First-principles data

Experiment gives Bi2OS2 (P4/nmm) a band gap of 0.99 eV (tetragonal layered, CeOBiS2 type, powder, diffuse reflectance). DFT-HSE06 predicts that Bi$_{2}$OS$_{2}$ [#129] has a calculated min. direct gap of 1.31 eV.

r2SCAN+U gives AcFeIrO$_{6}$ [#149] a splitting between the top valence band and the next same-spin band of 0.00 eV.